When hexagonal Zr3Rh2AuAl3 (#189) is calculated with DFT-r2SCAN, the ε2 at 3 eV excluding the intraband (Drude) term is 15 and the ε2 at 5 eV excluding the intraband (Drude) term is 9.2.

We ran r2SCAN shifted to the HSE06 gap on rhombohedral Ca2CdNpO6 (#146) and found that its refractive index perpendicular to the c axis at 589 nm is 2.06 and its refractive index for 589 nm light polarised parallel to the c-axis is 2.04.

We ran DFT-r2SCAN on monoclinic CaYb(CN2)Br2 (#8) and found that its theoretical smallest same-k valence-to-conduction gap with SOC is 0.70 eV.

When monoclinic MnGa2AlS6 (#15) is calculated with r2SCAN shifted to the HSE06 gap, the refractive index at 38° from [001] at a wavelength of 589 nm is 2.64, the RI at 589 nm (along b) is 2.84 and the refractive index n at 30° from [100] (λ = 589 nm) is 3.25.

We ran r2SCAN+rVV10 on the (100) face of monoclinic Sr2AlGeP (#11) (terminated by SrP over Sr) and found that its azimuthally averaged tensile surface stress is 0.9 N/m.

We ran r2SCAN+rVV10 on aluminum(110)/1L-h-BN and found that its Wad (unrelaxed) is 0.257 J/m2, its interfacial spacing is 3.525 angstrom, its WF of the contact is 4.007 eV and its sheet-induced vacuum level shift is -0.455 eV.

We ran the learned potential PET-MAD, at its own relaxed structure and not DFT's on orthorhombic scandium(III) telluride (#71) and found that its volume V after geometry optimisation with a machine-learned force field is 30.67 Å³/atom, its formation energy from a machine learning potential at its own optimized geometries is -1.418 eV/atom and its energy relative to competing phases from a machine-learning potential at its own optimized geometries is 42 meV per atom. Experiment gives Sc2Te3 (Fddd) a volume of 29.41 Å³/atom (298 K, diffraction).

When the Ag_Au defect in fischesserite Ag3AuSe2 (in the growth that favours it most) is calculated with r2SCAN with HSE06 band edges, the formation energy at the VBM for charge state 0 is 0.00 eV.

We ran r2SCAN+rVV10 on C11H9F3N4O7S (P-1) and found that its 2p-projected electron count per C site in the occupied bands is 2.6, its barycentre of the filled part of the C 2p band referenced to the valence band edge Ev is -5.08 eV, its 1s-projected electron count per H site in the occupied bands is 0.7, its barycentre of the filled part of the H 1s band referenced to the valence band edge Ev is -5.77 eV, its 2p-projected electron count per O site in the occupied bands is 4.6 and its barycentre of the filled part of the O 2p band referenced to the valence band edge Ev is -2.92 eV.

We ran r2SCAN+rVV10 shifted to the HSE06 gap on KSr2LaTe4 (P2/m) and found that its static refractive index n(0) is 2.44, its electronic dielectric constant is 5.98, its refractive index n (λ = 589 nm) is 2.73, its birefringence in the long-wavelength limit is 0.101, its birefringence at 589 nm is 0.164 and its lowest photon energy with direct absorption coefficient α_dir ≥ 1 μm⁻¹ is 2.65 eV.

When the (011) face of orthorhombic LiNdTi2O6 (#26) is calculated with DFT-r2SCAN, the E_surf is 1.03 J/m2.

We ran MACE-MPA-0 (machine-learned potential) on cubic ScHfRuPt (#216) and found that its bulk modulus K is 172 GPa.